## BaAgSi3 [I4mm]
r²SCAN results
formation energy: -0.2 eV/atom

## Ca2ThH8 [Immm]
r²SCAN results
energy above hull: 0.0 meV/atom
cohesive energy: 3.26 eV/atom
density: 4.56 g/cm³
formation energy with spin-orbit coupling: -0.643 eV/atom

## Pb2GaNbO6 [P4/mmm]
PBEsol results
volume: 13 Å³/atom

## β-silicon nitride-structured Si3N4(0001)–Au(111) interface
r2SCAN+rVV10 with HSE06 band edges results
electron barrier: 4.24 eV

## Na3Zn2PdO6 [C2/m]
r²SCAN results
states at the Fermi level per eV per atom of its element (Zn 3d): 0.41
states at the Fermi level per eV per atom of its element (Pd 4d): 0.84
states at the Fermi level per eV per atom of its element (O 2p): 0.90

## Hf4PdAg [P4/mmm]
r2SCAN, from the Fermi surface results
mean plasma frequency: 3.72 eV

## Zr3O3N2 [Cmcm], Cl replacing O (Cl_O), site 8f at 0 0.04 0.12, in the growth that favours it most
r2SCAN with HSE06 band edges results
formation energy with Fermi level in mid gap: 0.93 eV

## LuBiTiO5 [Pnma], temperature: 300
Boltzmann equation in PET-MAD, on a structure that the potential relaxed and DFT didn't results
share of the lattice thermal conductivity that is tunnelling between modes at 300 K by the Boltzmann equation in a learned potential: 33.48 %
share of the heat-carrying phonons' scattering that is by four-phonon collisions at 300 K by the Boltzmann equation in a learned potential: 15.7 %
free path beyond which half of the heat is carried at 300 K by the Boltzmann equation in a learned potential: 9.3 nm
lattice thermal conductivity along a at 300 K by the Boltzmann equation in a learned potential: 1.33 W/(m K)
lattice thermal conductivity along b at 300 K by the Boltzmann equation in a learned potential: 2.85 W/(m K)
lattice thermal conductivity along c at 300 K by the Boltzmann equation in a learned potential: 1.31 W/(m K)

## Li5TcO5 [C2/m]
HSE06 results
calculated band gap: 1.6 eV

## SrRuRhB2 [I-4m2]
r²SCAN results
permittivity at 633 nm (ε1): 9.1
permittivity at 633 nm (ε2): 10

## HgIn(10-14) (R-3m)/GaN(10-10) (P6_3mc) junction
r2SCAN+rVV10 results
shortest distance across: 2.21 Å
interface dipole: -0.359 eV

## Ba2AuHfSe5 [Cmc2_1]
r2SCAN+rVV10 results
states at the Fermi level per eV per atom of its element (Ba 5d): 0.035
states at the Fermi level per eV per atom of its element (Au 5d): 0.29
states at the Fermi level per eV per atom of its element (Hf 5d): 0.031
states at the Fermi level per eV per atom of its element (Se 4p): 0.24

## TiRhZn [P-3m1]
r²SCAN results
resistivity times mean free path along worst axis: 22.5 ×10⁻¹⁶ Ω m²

## Cd6Be2Se5Te3 [P3m1]
r²SCAN results
density: 5.424 g/cm³
mean distance to the nearest neighbour: 2.544 Å
lattice constant a: 4.272 Å
lattice constant c: 28.47 Å
mean distance from the Be site to its 4 nearest neighbours: 2.475 Å

## Cu2In2Te3S [C2]
HSE06 + SOC results
undoped conductivity over relaxation time (best conducting, 600 K): 0.00081 ×10¹⁸ per Ω m s
undoped conductivity over relaxation time (best conducting, 900 K): 0.024 ×10¹⁸ per Ω m s
undoped conductivity over relaxation time (second, 600 K): 0.00072 ×10¹⁸ per Ω m s
undoped conductivity over relaxation time (second, 900 K): 0.021 ×10¹⁸ per Ω m s
undoped conductivity over relaxation time (third, 600 K): 0.00053 ×10¹⁸ per Ω m s
undoped conductivity over relaxation time (third, 900 K): 0.016 ×10¹⁸ per Ω m s

## Rb3PCl6 [P2_1/c]
r2SCAN+rVV10 results
mean Bader basin volume (Rb): 28.2 Å³
mean Bader basin volume (P): 12.4 Å³
mean Bader basin volume (Cl): 33.9 Å³

## cinnabar-type HgSe [P3_221], +1.2% shear strain between [11-20] and [1-100]
GW (G₀W₀@HSE06) results
calculated smallest direct gap: 1.772 eV
median energy of the optical transitions: 4.544 eV
lab value: unstrained HgSe (F-43m): band gap 0.0 eV (zero-gap material)

## LaPdPO [P4/nmm]
r²SCAN results
field gradient Vzz (La): 8.62 ×10²¹ V/m²
field gradient's asymmetry (La): 0.00
quadrupole coupling size (La): 42.9 MHz
highest NQR line (La): 9.20 MHz
field gradient Vzz (P): 0.21 ×10²¹ V/m²
field gradient's asymmetry (P): 0.00

## CoCu5 [P2/m]
r²SCAN results
density of states within about 0.2 eV of the Fermi level: 0.458 states/eV per atom
spin polarisation near the Fermi level: -41.93 %
largest spin moment on one atom: 1.834 μB

## SnP2Se3S3 [R3]
HSE06 + SOC results
undoped conductivity over relaxation time (900 K): 0.00083 ×10¹⁸ per Ω m s

## YbPdCu4 [F-43m]
r²SCAN results
bulk modulus: 125 GPa

## SrSeF6 [Fm-3m]
HSE06 results
calculated least direct gap: 5.94 eV
calculated band gap with spin-orbit coupling: 5.79 eV
calculated least direct gap with spin-orbit coupling: 5.79 eV

## ZnSiN2 [P3m1], -0.75% uniaxial strain along [11-20]
PBEsol results
calculated band gap: 0.8 eV

## Pb31PtSe32 [P4/mmm]
HSEsol results
calculated band gap: 0.3 eV

## Ag2Zn3F8 [C2/m], conduction electrons
r2SCAN + SOC results
Seebeck coefficient at 900 K (doping 1e+18 per cm³): -547 μV/K
Seebeck coefficient at 900 K (doping 1e+19 per cm³): -350 μV/K
Seebeck coefficient at 900 K (doping 1e+20 per cm³): -166 μV/K

## La2AuInSe5 [Cmc2_1]
r2SCAN+rVV10 results
field gradient Vzz (In): -6.06 ×10²¹ V/m²
field gradient's asymmetry (In): 0.62
quadrupole coupling size (In): 113 MHz
highest NQR line (In): 18.3 MHz

## thiospinel FeCr2S4
AM05 results
lattice constant a: 9.705 Å
lab value: a = 9.989 Å (180 K, high-resolution synchrotron powder diffraction)

## Pd2AuSn4(10-11) slab [R-3m], 7.5 Å film
PBEsol results
work function: 4.3 eV

## BaP4Te2 [Pnma], interstitial H, in the growth that favours it most
r2SCAN+rVV10 with HSE06 band edges results
remark: further charges may be stable
formation energy with Fermi level in mid gap: 1.38 eV

## CuUO4 [P2_1/c]
HSE06 results
sizes of the largest moments within atomic spheres (Cu): 0.74 μB

## HfSnTe3 [Pnma]
r2SCAN+rVV10 results
formation energy: -0.7 eV/atom

## NdSmBr3 [C2/m]
r2SCAN+rVV10 results
formation energy: -1.8 eV/atom